Laboratory data

CdDy (CsCl type, Pm-3m, Z = 1, 298 K) | experimental | cell volume V 51.31 Å³
LiLuS2 (α-NaFeO2 type, R-3m, hexagonal axes, Z = 3, X-ray diffraction) | experimental | cell volume V 231.8 Å³
MnPHO3 (P21/c, Z = 8, diffraction) | experimental | cell volume V 566.5 Å³
Th (fcc, Fm-3m, 4 atoms per cell, 293 K) | experimental | cell volume V 131.7 Å³
H5C3N3O2 (Pna21, 52 atoms per cell, 296 K, diffraction) | experimental | cell volume V 500 Å³
TiCr2 (γ2, hexagonal high-temperature form, P63/mmc, 12 atoms per cell, X-ray diffraction) | experimental | cell volume V 167.7 Å³
Ca5(PO4)3F (fluorapatite, P63/m, 42 atoms per cell, synthetic) | experimental | cell volume V 523.1 Å³
KC3O5N5H2 (P21/c, Z = 4, 173 K, diffraction) | experimental | cell volume V 735.6 Å³
ZnGeP2 (CuFeS2 type, I-42d, 16 atoms per cell) | experimental | cell volume V 320.5 Å³
BeCu (γ cP2, Pm-3m, Z = 1) | experimental | cell volume V 19.9 Å³
Eu5In2Sb6 (orthorhombic Ca5Ga2As6-type, Pbam, 26 atoms per cell, 300 K, powder XRD) | experimental | cell volume V 846.5 Å³
Mg2TiO4 (spinel, Fd-3m, Z = 8, 298 K) | experimental | cell volume V 602.1 Å³
Ba2Mn(BO2)6 (R-3, hexagonal axes, 63 atoms per cell, diffraction structure determination) | experimental | cell volume V 742 Å³
YPtSb (MgAgAs type, F-43m, Z = 4) | experimental | cell volume V 279.5 Å³
BiF3 (BiF3 type, Fm-3m, Z = 4) | experimental | cell volume V 200.2 Å³
YI3 (BiI3 type, R-3, hexagonal axes, 24 atoms per cell) | experimental | cell volume V 1019 Å³
C18H10Cl8CuF4N2S2 (P-1, 45 atoms per cell, 293 K, diffraction) | experimental | cell volume V 666.3 Å³
MoS2 (hexagonal, P63/mmc, Z = 2) | experimental | cell volume V 105.7 Å³
HgSe (F-43m, Z = 4, 298 K) | experimental | cell volume V 225 Å³
Sr2FeMoO6 (double perovskite, Fm-3m, 40 atoms per cell) | experimental | cell volume V 490.8 Å³
Na2Mg(CO3)2 (eitelite, R-3, hexagonal axes, 33 atoms per cell) | experimental | cell volume V 347 Å³
BaBAsO5 (P31, 24 atoms per cell, diffraction) | experimental | cell volume V 325 Å³
TaS2 (P63/mmc, 6 atoms per cell, diffraction) | experimental | cell volume V 115.1 Å³
Na (cubic, Im-3m, 2 atoms per cell) | experimental | cell volume V 78.95 Å³
Cr2Te3 (trigonal, Cr-deficient NiAs-type, P-31c, Z = 4, diffraction) | experimental | cell volume V 485.5 Å³
Ba2ErNbO6 (cubic double perovskite, Fm-3m, 40 atoms per cell) | experimental | cell volume V 598.4 Å³
YCu3Mn4O12 (CaCu3Mn4O12 type, Im-3, 40 atoms per cell) | experimental | cell volume V 381.4 Å³
TaP (body-centred tetragonal, non-centrosymmetric, I41md, Z = 4, single crystal, 300 K, x-ray diffraction) | experimental | cell volume V 125 Å³
Cr23C6 (Fm-3m, Z = 4) | experimental | cell volume V 1191 Å³
NbNiP2 (Pnma, 16 atoms per cell, diffraction) | experimental | cell volume V 220.5 Å³
Ca3V2Si3O12 (goldmanite, Ia-3d, 160 atoms per cell, synthetic end member) | experimental | cell volume V 1758 Å³
CuGaS2 (chalcopyrite, I-42d, Z = 4, 298 K) | experimental | cell volume V 299.4 Å³